DFT results

Calculations on KLaO2 [R-3m] with r2SCAN yield a formation energy from the elements of -2.88 eV/atom.

Calculations on CsFeSe2 [C2/c] with r2SCAN+rVV10 yield a formation energy from the elements of -0.83 eV/atom.

With MACE-MPA-0 (machine-learned potential), we obtain for GaB2N2P [I-4m2] a formation energy from the elements of -0.33 eV/atom.

Calculations on AgAu2 [I4/mcm] with PBE yield a formation energy from the elements of 0.19 eV/atom.

Calculations on NaLaNiMoO6 [R3] with r2SCAN+U yield a formation energy from the elements of -2.36 eV/atom.

With r2SCAN+D4, we obtain for ordered Hg0.5Zn0.5Cl2 [I-4] a formation energy from the elements of -1.09 eV/atom.

Calculations on BeSbF5 [P21/c] with r2SCAN+rVV10 yield a formation energy from the elements of -2.91 eV/atom.

Calculations on La2SnSe4 [C2] (non-spin-polarized) with r2SCAN+rVV10 yield a formation energy from the elements of -1.78 eV/atom.

Calculations on RhSbSe3 [Pnma] with r2SCAN+rVV10 yield a formation energy from the elements of -0.44 eV/atom.

With r2SCAN+rVV10, we obtain for Au2O3 [Fdd2] a formation energy from the elements of -0.17 eV/atom. In the lab, it shows a formation enthalpy of -13 kJ/mol, or -0.0269 eV/atom.

Calculations on Nb3Sb [Pm-3n] with SCAN (remark: doubtful: it includes the strain energy of another functional's geometry) yield a formation energy from the elements of -0.38 eV/atom.

Calculations on CaLa3Bi3Te [Pm-3m] with r2SCAN yield a formation energy from the elements of -1.38 eV/atom.

With r2SCAN, we obtain for Sc2MgZrAs4 [R3m] a formation energy from the elements of -1.27 eV/atom.

Calculations on Gd2Ni7 [R-3m] with r2SCAN yield a formation energy from the elements of -0.31 eV/atom.

Calculations on TiRh4Al3 [I4/mmm] with r2SCAN yield a formation energy from the elements of -1.11 eV/atom.

Calculations on PbBrF [P4/nmm] with rev-vdW-DF2 yield a formation energy from the elements of -1.74 eV/atom.

Calculations on TaRhGe [Pnma] with r2SCAN yield a formation energy from the elements of -0.59 eV/atom.

With LDA, we obtain for ordered NbS1.5Te0.5 [Imm2] a formation energy from the elements of -1.12 eV/atom.

With HSE06+D3, we obtain for WMo2Te6 [Cm] a formation energy from the elements of -0.27 eV/atom.

Calculations on CoPt [Pmma] with PBEsol yield a formation energy from the elements of -0.07 eV/atom. Experiment gives CoPt (P4/mmm) a formation enthalpy of -25 kJ/mol (thermochemical compilation).

With PET-OMat-S (machine-learned potential), we obtain for TaNbMoC2 [R3m] a formation energy from the elements of -0.46 eV/atom.

With r2SCAN, we obtain for UAsTe [I4/mmm] a formation energy from the elements of -1.01 eV/atom.

Calculations on Li5Mn2AgP4 [I-4] with r2SCAN yield a formation energy from the elements of -0.61 eV/atom.

With r2SCAN+rVV10, we obtain for Ta2BS2 [R-3m] a formation energy from the elements of -1.07 eV/atom.

With r2SCAN, we obtain for Y2Fe2Ga2C [C2/m] a formation energy from the elements of -0.46 eV/atom.

Calculations on AuAlBr4 [P-42c] with r2SCAN yield a formation energy from the elements of -0.83 eV/atom.

Calculations on SrZnH [Pnma] with r2SCAN+rVV10 yield a formation energy from the elements of -0.35 eV/atom.

With r2SCAN, we obtain for SnBr2 [Pmn2_1] a formation energy from the elements of -0.79 eV/atom. Experimentally, SnBr2 (Pnma) has a formation enthalpy of -266.3 kJ/mol (298 K).

With PBE, we obtain for KBaPdH3 [P6_3/mmc] a formation energy from the elements of -0.37 eV/atom.

Calculations on Ba2PbO3 [Cm] with r2SCAN yield a formation energy from the elements of -2.26 eV/atom.

Calculations on Hg2Zn2(SO4)3 [P1] with r2SCAN yield a formation energy from the elements of -1.34 eV/atom.

Calculations on NaTlBi2S4 [C2/m] with r2SCAN+rVV10 yield a formation energy from the elements of -0.69 eV/atom.